Calculated properties

formula  space group  system  method  remark  result  experiment
TlWH₂Cl₈  P-1, no. 2  -  r²SCAN+U+rVV10  -  W atomic magnetic moment μ(W) 0.63 μB  -
C₂₆H₂₄Cl₂CoN₄O₈  P-1, no. 2  -  r²SCAN+rVV10  -  Vzz(Co) -12.4 ×10²¹ V/m²; EFG asymmetry parameter η at the Co site 0.94; absolute value of the nuclear quadrupole coupling constant of cobalt 126 MHz; Co NQR frequency ν_NQR (highest line) 24.5 MHz; Vzz(Cl) 34.6 ×10²¹ V/m²; EFG asymmetry parameter η at the Cl site 0.12  -
InGa₃P₂As₂  R3m, no. 160  +3.38% shear strain between [0001] and [1-100]  GFN1-xTB (tight binding)  without LO-TO splitting  maximum zone-center phonon frequency (no LO-TO splitting) 342 1/cm  -
NbMoSi  Pnma  (001) surface, 16.1 Å film  WC  doubtful: it includes the strain energy of another functional's geometry  surface energy per unit area 2.6 J m-2  -
inverse perovskite Sr₃SnO(110) surface  -  half a layer of Sr termination above SrSnO  r²SCAN+rVV10  -  direction-averaged surface stress (tensile positive) 0.4 N/m  -
Ir₂Al₈Ge  C2/m, no. 12  -  r²SCAN  metallic, and in good metals electrons carry most of the heat  bulk modulus divided by modulus of rigidity 1.69; longitudinal wave speed cL 6.09 km/s; S-wave velocity VS 3.51 km/s; average sound velocity 3.89 km/s; Debye temperature 465 K; theoretical minimum κL 1.2 W/(m K)  -
Y3Sc7  -  (100) film, about 8 Å thick ({110} on the underlying cubic axes)  PBEsol  -  lattice parameter a 4.685 Å; b 6.623 Å; mean nearest-neighbor separation 3.212 Å; z_max − z_min of the atomic positions 6.558 Å  -
Nb₂Ni₂Ir  P4/mbm, no. 127  -  r²SCAN  -  real permittivity ε′ at 633 nm 16; imaginary part of the dielectric constant at a wavelength of 633 nm 27  -
HgBe₃Te₄  P-4m2, no. 115  -  r²SCAN+rVV10  -  calculated bandgap energy 1.3 eV  -
La₂CoIr₃As₄  P-4m2, no. 115  Mössbauer hyperfine parameters of 193Ir  r²SCAN  -  average isomer shift relative to Ir metal -0.12 mm/s  -
ZnGa2Se2S2  C2  -  r²SCAN  without LO-TO splitting  maximum zone-center phonon frequency (no LO-TO splitting) 343 1/cm  -
Pt₄Cu₃Si  I4/mmm, no. 139  -  r²SCAN  -  density of states at the Fermi level 0.33 per eV per atom  -
BaAg₂  Cmmm, no. 65  -  PBEsol+D3  doubtful: it includes the strain energy of another functional's geometry  ΔEf -0.2 eV/atom  -
Hf₂TiSe₃S₃  P1, no. 1  at 3 GPa  r²SCAN+D3(BJ)  -  lowest optical phonon frequency at Γ (imaginary shown as negative) 61.79 1/cm  -
Ga₀.₈₇Sn₀.₁₃Ox glass  -  -  r²SCAN+rVV10  a learned potential made the glass  dens. 5.510 g/cm^3; Young modulus 119.438 GPa; avg. CN of cations 4.782; mean bond length 1.921 Å; energy of formation ΔEf -1.972 eV/atom  -
C₁₃H₁₄N₄O₃S  P-1, no. 2  -  r²SCAN+rVV10  -  energy above the convex hull 196 meV per atom; cohesive energy of the solid 4.90 eV/atom; crystallographic density Dx 1.52 g/cm^3  -
BiN₂F₅  Immm, no. 71  -  HSE06+D3(BJ)  -  calculated bandgap energy 4.7 eV  -
BaPbMnS₃  Cmcm, no. 63  -  r²SCAN+rVV10  -  ΔEf -1.4 eV/atom  -
K₂TeOF₄  Cmcm, no. 63  -  r²SCAN  -  pressure derivative of the band gap -58.1 meV/GPa; calculated band gap volume deformation potential 1.22 eV; calculated dE_g^dir/d ln V 1.41 eV; bulk modulus under hydrostatic loading 21.0 GPa  -
NaCl-type GaTe  -  -  r²SCAN  -  compression modulus 54 GPa  GaTe (C2/m): bulk modulus 30 GPa (lattice constants under pressure)
Cd₂Sc₂O₅  Amm2, no. 38  -  r²SCAN  -  crystallographic density Dx 5.58 g/cm^3; energy above the convex hull of competing phases 36 meV per atom; cohesive energy of the solid 5.38 eV/atom  -
CrVO₃  R-3, no. 148  -  r²SCAN+U  -  compression modulus 229 GPa  -
MnPtCu₁₄  Amm2, no. 38  -  r²SCAN  -  modulus of the Mn atomic spin moment with SO coupling 3.89 μB  -
Sr2V3O9  Cc  -  HSE06  -  calculated Eg^dir 3.15 eV  -
IrPd₅Zn₆  Cmmm, no. 65  -  r²SCAN  -  absorption cross section per unit volume of a small sphere in water from 400 to 700 nm 22 μm²/μm³; absorption cross section per unit volume of a small sphere in water from 700 to 1350 nm 6.3 μm²/μm³  -
K₂Sc₂PuS₆  C2/m, no. 12  -  HSE06  -  calculated Eg^dir 2.17 eV  -
Sn₂TiO₄  P4₂/mbc, no. 135  Ga atom occupying a Sn lattice site, 1 in 8  r²SCAN  -  total spin magnetic moment of the cell 1 μB; largest single-site spin moment (m_max) 0.144 μB  -
UPS  P4/nmm, no. 129  -  r²SCAN  -  real permittivity ε′ at 633 nm 0.44; imaginary part of the dielectric constant at a wavelength of 633 nm 7.8  -
MgHgSe2  P3m1  Hg on Se's site, site 1b at 1/3 2/3 0.11  r²SCAN+rVV10 with HSE06 band edges  further charges may be stable  no-phonon line energy for electron trapping by the defect in charge state +1 0.60 eV; relaxation energy for electron capture in charge state +1 0.57 eV; average vibrational quantum for electron capture by a centre of charge +1 14 meV; Huang–Rhys factor S (lower bound, electron capture, q = +1) 41.8; classical nonradiative multiphonon (NMP) barrier for electron capture in charge state +1 0.00 eV  -
SrLa2Bi2Mg3O12  P1  -  r²SCANh  without LO-TO splitting  maximum zone-center phonon frequency (no LO-TO splitting) 648 1/cm  -
C₁₁H₉BrCl₂O₂  P-1, no. 2  -  r²SCAN+rVV10  -  number of 4p electrons per bromine atom in filled states 5.1; DOS-weighted average of E − E_VBM over occupied Br 4p states -1.63 eV; number of 3p electrons per chlorine atom in filled states 5.1; DOS-weighted average of E − E_VBM over occupied Cl 3p states -3.08 eV  -
BiInO₃  C2/c, no. 15  -  r²SCAN  -  stiffness matrix element C11 153 GPa; stiffness matrix element C12 39.2 GPa; stiffness matrix element C13 76.9 GPa; stiffness matrix element C22 117 GPa; stiffness matrix element C23 52.8 GPa; stiffness matrix element C33 197 GPa  -